{"formula": "hexagonal magnesium sulphide (MgS)", "sg": "P63mc, #186", "case": "CB electrons", "xc": "r2SCAN + spin-orbit coupling", "300 K Seebeck coefficient when doped to 1e+18 carriers per cubic centimeter [uV/K]": -327, "300 K Seebeck coefficient when doped to 1e+19 carriers per cubic centimeter [uV/K]": -146, "300 K Seebeck coefficient when doped to 1e+20 carriers per cubic centimeter [uV/K]": -42}
{"formula": "BaZrO3", "sg": "R-3", "xc": "r2SCAN", "atomic volume [Å3/atom]": 16, "expt.": "BaZrO3 (Pm-3m): volume = 14.73 Å³/atom (diffraction)"}
{"formula": "trigonal BaMgAg2V2O8", "sg": "P-3, #147", "xc": "HSE12s", "computed band gap [eV]": 4.7}
{"formula": "orthorhombic LaCuGe2", "sg": "Cmcm, #63", "xc": "r2SCAN", "lanthanum 5d occupation number per atom": 2.2, "occupied La 5d band center relative to the Fermi level [eV]": -2.79, "lanthanum 4f occupation number per atom": 0.2, "occupied La 4f band center relative to the Fermi level [eV]": -1.85, "copper 3d occupation number per atom": 9.7, "occupied Cu 3d band center relative to the Fermi level [eV]": -3.76}
{"formula": "HgCoPu2O8", "sg": "Cmmm", "xc": "r2SCAN+U", "hole effective mass along [100] [m_e]": 3.8, "hole effective mass along [001] [m_e]": 4.0}
{"formula": "UO3", "sg": "P212121", "xc": "r2SCAN", "unit-cell parameter a [Å]": 5.242, "length of lattice vector b [Å]": 5.486, "unit cell dimension c [Å]": 7.507, "mass density [g/cm^3]": 8.801, "expt.": "a = 5.224 Å (X-ray diffraction, on the paper's own axes), density = 8.85 g/cm³ (η, X-ray)"}
{"formula": "trigonal Ba3Ca2Mg2Au4", "sg": "P-3m1, #164", "xc": "r2SCAN", "DOS at EF [per eV per atom]": 0.54}
{"formula": "monoclinic In2GeSe4", "sg": "C2/m, #12", "case": "p-type carriers", "xc": "r2SCAN + spin-orbit coupling", "remark": "The undoped crystal's own electrons and holes change the coefficient by 10 μV/K or more up to 10¹⁹ per cm³ at 600 K and up to 10²⁰ at 900 K, and the second set's often at heavier doping and lower temperature too. Those values, of which some even have their sign reversed, hang on the gap, and on giving electrons and holes the same relaxation time. r2SCAN usually makes a gap too narrow. HSE06 gives these bands a gap of 0.56 eV", "maximum PF/τ at room temperature [×10¹⁰ W/(m K² s)]": 13, "maximum PF/τ at 600 K [×10¹⁰ W/(m K² s)]": 38, "maximum PF/τ at 900 K [×10¹⁰ W/(m K² s)]": 62}